Computed values

La2MnTiS6 (P21/c, no. 14), at 300 K by r2SCAN => phonon thermal conductivity 1.4 W/(m K), isotopically pure lattice thermal conductivity 1.4 W/(m K), lattice thermal conductivity of a polycrystal with 100 nm grains 1.2 W/(m K), lattice heat diffusivity 0.78 mm²/s, volumetric heat capacity at constant volume 1.78 MJ/(m³ K), specific-heat-weighted anharmonic phonon linewidth in percent of frequency 5.2
holmium pentaphosphide (P21/m, no. 11), at 300 K by r2SCAN => phonon thermal conductivity 7.6 W/(m K), isotopically pure lattice thermal conductivity 7.6 W/(m K), lattice thermal conductivity of a polycrystal with 100 nm grains 4.1 W/(m K), lattice heat diffusivity 4.4 mm²/s, volumetric heat capacity at constant volume 1.74 MJ/(m³ K), specific-heat-weighted anharmonic phonon linewidth in percent of frequency 0.90
chromium orthoniobate (C2/m, no. 12), at 600 K by r2SCAN+U => lattice thermal conductivity along the a axis 8.2 W/(m K), LTC along the b-axis 13 W/(m K), c-axis lattice thermal conductivity 8.2 W/(m K)
Cr4SiSe8 (F-43m), at 300 K by r2SCAN => phonon thermal conductivity 7.7 W/(m K), isotopically pure lattice thermal conductivity 7.8 W/(m K), lattice thermal conductivity of a polycrystal with 100 nm grains 3.3 W/(m K), lattice heat diffusivity 4.3 mm²/s, volumetric heat capacity at constant volume 1.77 MJ/(m³ K), specific-heat-weighted anharmonic phonon linewidth in percent of frequency 0.84
Mg2Mn2Ta2O9 (P-3c1, no. 165), at 600 K by r2SCAN+U => phonon thermal conductivity 2.9 W/(m K), isotopically pure lattice thermal conductivity 2.9 W/(m K), lattice thermal conductivity of a polycrystal with 100 nm grains 2.3 W/(m K), lattice heat diffusivity 0.84 mm²/s, volumetric heat capacity at constant volume 3.40 MJ/(m³ K), specific-heat-weighted anharmonic phonon linewidth in percent of frequency 5.3
CaGeO3 (I41/a), at 300 K by r2SCAN => phonon thermal conductivity 4.8 W/(m K), isotopically pure lattice thermal conductivity 4.8 W/(m K), lattice thermal conductivity of a polycrystal with 100 nm grains 3.3 W/(m K), lattice heat diffusivity 1.9 mm²/s, volumetric heat capacity at constant volume 2.56 MJ/(m³ K), specific-heat-weighted anharmonic phonon linewidth in percent of frequency 1.4
barium nickel tetrafluoride (Cmc21, no. 36), at 300 K by r2SCAN+U => lattice thermal conductivity along the a axis 1.8 W/(m K), LTC along the b-axis 1.2 W/(m K), c-axis lattice thermal conductivity 1.6 W/(m K)
ZnTaO3F (P-1), at 300 K by r2SCAN => lattice thermal conductivity along the a axis 3.7 W/(m K), LTC along the b-axis 2.1 W/(m K), c-axis lattice thermal conductivity 3.3 W/(m K)
calcium pyrovanadate (C2/m, no. 12), at 300 K by r2SCAN => phonon thermal conductivity 3.8 W/(m K), isotopically pure lattice thermal conductivity 3.8 W/(m K), lattice thermal conductivity of a polycrystal with 100 nm grains 3.0 W/(m K), lattice heat diffusivity 1.8 mm²/s, volumetric heat capacity at constant volume 2.10 MJ/(m³ K), specific-heat-weighted anharmonic phonon linewidth in percent of frequency 3.5
AgZnRhF6 (P-31c, no. 163), at 300 K by r2SCAN => lattice thermal conductivity along the a axis 2.1 W/(m K), LTC along the b-axis 2.1 W/(m K), c-axis lattice thermal conductivity 0.97 W/(m K)
Nd2HgO4 (C2/m, no. 12), at 600 K by r2SCAN => phonon thermal conductivity 2.9 W/(m K), isotopically pure lattice thermal conductivity 2.9 W/(m K), lattice thermal conductivity of a polycrystal with 100 nm grains 2.1 W/(m K), lattice heat diffusivity 1.2 mm²/s, volumetric heat capacity at constant volume 2.36 MJ/(m³ K), specific-heat-weighted anharmonic phonon linewidth in percent of frequency 4.9
BaAs2O6 (P63/mcm), at 300 K by r2SCAN => phonon thermal conductivity 13 W/(m K), isotopically pure lattice thermal conductivity 13 W/(m K), lattice thermal conductivity of a polycrystal with 100 nm grains 8.5 W/(m K), lattice heat diffusivity 5.9 mm²/s, volumetric heat capacity at constant volume 2.18 MJ/(m³ K), specific-heat-weighted anharmonic phonon linewidth in percent of frequency 0.95
CuIn3P2Te2 (P-4m2, no. 115), at 300 K by r2SCAN+rVV10 => lattice thermal conductivity along the a axis 12 W/(m K), LTC along the b-axis 12 W/(m K), c-axis lattice thermal conductivity 7.8 W/(m K)
AgSbS2 (Pnma), at 300 K by r2SCAN+rVV10 => lattice thermal conductivity along the a axis 0.56 W/(m K), LTC along the b-axis 1.3 W/(m K), c-axis lattice thermal conductivity 0.51 W/(m K); vs observed: AgSbS2 (alloy, Fm-3m): thermal conductivity = 0.4 W/(m K) (300 K); AgSbS2 (phase not stated): thermal conductivity = 0.5 W/(m K) (298 K)
NaCaVO4 (Cmcm, no. 63), at 300 K by r2SCAN => phonon thermal conductivity 2.8 W/(m K), isotopically pure lattice thermal conductivity 2.9 W/(m K), lattice thermal conductivity of a polycrystal with 100 nm grains 2.5 W/(m K), lattice heat diffusivity 1.2 mm²/s, volumetric heat capacity at constant volume 2.31 MJ/(m³ K), specific-heat-weighted anharmonic phonon linewidth in percent of frequency 5.3
ordered Sr0.25Ca0.75F2 (Pm-3m, no. 221), at 600 K by r2SCAN => phonon thermal conductivity 2.9 W/(m K), isotopically pure lattice thermal conductivity 2.9 W/(m K), lattice thermal conductivity of a polycrystal with 100 nm grains 2.5 W/(m K), lattice heat diffusivity 1.0 mm²/s, volumetric heat capacity at constant volume 2.85 MJ/(m³ K), specific-heat-weighted anharmonic phonon linewidth in percent of frequency 7.4